First-principles data

Calculations on BaCa (Pmma) with r²SCAN yield an E_form of -0.02 eV per atom. Calculations on Be3N2 (Ia-3) with HSE06 yield a computed bandgap of 4.57 eV. Experiment gives Be3N2 (Ia-3) a band gap of 3.8 eV (film, ellipsometry). Calculations on HfTi3O5 (Cm) with r²SCAN+U yield a computed bandgap of 0.50 eV. With PET-OMAD-S (machine-learned potential), we obtain for In5AlP4Sb2 (Cm) an atomic volume of 27.3 Å³ per atom. Calculations on trigonal hafnium disulfide (0001) covered by cubic lithium sulfide (111) with r²SCAN+rVV10 with HSE06 band edges yield a valence band discontinuity ΔEv (positive if higher in the film) of 0.839 eV and a conduction band discontinuity ΔEc (positive if higher in the film) of 3.32 eV. With HSE06, we obtain for triclinic Co1 H10 N4 O8 S2 (P-1, no. 2) an ε∞ of 2.58, an index of refraction of 1.60, a double refraction of 0.031, a reflectance in the transparent region below the gap of 0.054 and an electronic polarizability of 17.2 Å³ per formula unit. Calculations on BaSrUCoO6 (F-43m) with HSE06 yield a magnetic moment per atom of 0.30 μB per atom. Calculations on tetragonal Ba1 Mg1 Rh1 (P4/nmm, no. 129) with r²SCAN yield a magnitude of CQ(Mg) of 0.291 MHz, a highest-frequency Mg NQR line of 0.087 MHz, an EFG Vzz (Rh) of -3.06 ×10²¹ V/m² and an EFG asymmetry parameter η at the Rh site of 0.00. With PBEsol, we obtain for Ga4AlAs5 (I-4) a computed bandgap of 0.73 eV. As measured, Al0.2Ga0.8As (alloy, F-43m) has a band gap of 1.7 eV (film, host layers of quantum well solar cell). With TASK, we obtain for orthorhombic F1 O7 Ta3 (Cmmm, no. 65) a computed bandgap of 3.37 eV. Calculations on Pd2Si (P-62m) with rev-vdW-DF2 yield a density of states within about 0.2 eV of the Fermi energy of 0.212 states/eV per atom. With SevenNet-0 (machine-learned potential), we obtain for a F atom occupying an O lattice site (site 3 of 3) in trigonal Mg3 O14 P2 Pb3 Te1 (P321, no. 150) (1 in every 28 substituted) a substitution energy E_sub of 0.07 eV. Calculations on monoclinic Co1 In1 La1 (C2/m, no. 12) with r²SCAN yield an AFM ordering temperature (TN) of 77 K, a MFA critical temperature Tc of 207 K, a ΘCW of 159 K, a magnon band width of 434 meV, a speed of the fastest magnons of 17 km s⁻¹ and a minimum spin-wave velocity of 13 km s⁻¹. With PET-OMat-S (machine-learned potential), we obtain for ScPtNiGa (P63mc) an incompressibility of 126 GPa. Calculations on orthorhombic ordered Mg1.5Zn0.5Pt (Pnma, no. 62) with r²SCAN yield a Pt 5d partial density of states at the Fermi level per eV per Pt atom of 0.16 and a Zn 3d partial density of states at the Fermi level per eV per Zn atom of 0.009. With r²SCAN, we obtain for orthorhombic Cd2 O1 S1 (Cmc21, no. 36) an effective longitudinal optical phonon frequency of 41 meV. Calculations on cubic Au1 Ga1 Ti1 (F-43m, no. 216) with r²SCAN yield an energy above the hull (EAH) of 17 meV per atom, an energy of cohesion of 4.12 eV per atom, a crystallographic density Dx of 9.44 g/cm^3 and a formation energy per atom including spin-orbit coupling of -0.518 eV per atom. Calculations on trigonal Cr1 Nd1 O6 Te1 (P-31c, no. 163) with r²SCAN+U yield a C11 of 278 GPa, a C12 of 129 GPa, a C13 of 103 GPa, a C33 of 193 GPa, a C44 of 78.6 GPa and a C15 of 28.1 GPa. Calculations on orthorhombic Al1 Cu5 Zr2 (Pbam, no. 55) with r²SCAN yield a minimum Cu–Al interatomic distance of 2.39 Å, a dNN(Cu–Cu) of 2.48 Å and a minimum Zr–Cu interatomic distance of 2.65 Å. With PBEsol, we obtain for tetragonal As4 Si1 Sn1 Zn2 (I-42m, no. 121) a computed E_gap (HOMO-LUMO) of 0.026 eV. Calculations on triclinic B2 Ba1 Ge1 Se6 (P1, no. 1) with r²SCAN (remark: signs depend on the cell's orientation) yield a Pockels coefficient r51 of 0.75 pm/V, a Pockels coefficient r23 of 0.54 pm/V, a Pockels coefficient r63 of -0.53 pm/V, a Pockels coefficient r42 of -0.46 pm/V, a Pockels coefficient r52 of -0.46 pm/V and a Pockels coefficient r41 of -0.46 pm/V. With r²SCAN with HSE06 band edges, we obtain for FeGe on ZnO(0001) (remark: this method failed its lab check) a Schottky barrier to the conduction band of 0.23 eV and a Schottky barrier to the valence band of 2.27 eV. Calculations on an In atom occupying a Cd lattice site in orthorhombic Cd2 Mg1 S1 Se2 (Cmc21, no. 36) (at the defect's most favorable μ limit) with r²SCAN+rVV10 with HSE06 band edges (remark: further charges may be stable) yield a formation energy (charge +1, Fermi level at VBM) of -1.55 eV and a formation energy (charge -1, Fermi level at VBM) of 3.63 eV. With r²SCAN, we obtain for perovskite-type cadmium metagermanate an energy above the hull (EAH) of 82 meV per atom, an energy of cohesion of 4.26 eV per atom and a crystallographic density Dx of 7.54 g/cm^3. Experimentally, CdGeO3 (diopside type, C2/c) has a density of 5.7 g/cm³ (direct density measurement).